* Cs2ZrF6 [P-3m1]: r2SCAN+rVV10 volume per atom 18.9 Å³ per atom [expt.: volume = 19.81 Å³/atom (diffraction)]
* rocksalt TaC [Fm-3m], at 8 GPa: DFT (PBE) volume per atom 11.0 Å³ per atom [expt.: TaC (Fm-3m) at ambient pressure: volume = 11.04 Å³/atom (diffraction)]
* cubic ScN, +0.8% uniaxial strain parallel to [110]: DFT-LDA volume per atom 10.9 Å³ per atom [expt.: unstrained ScN (Fm-3m): volume = 10.94 Å³/atom (diffraction)]
* rock-salt CaO [Fm-3m], at 15 GPa: PET-MAD-S 1.6 (machine-learned potential) volume per atom 12.4 Å³ per atom [expt.: CaO (Fm-3m) at ambient pressure: volume = 13.92 Å³/atom (300 K, diffraction)]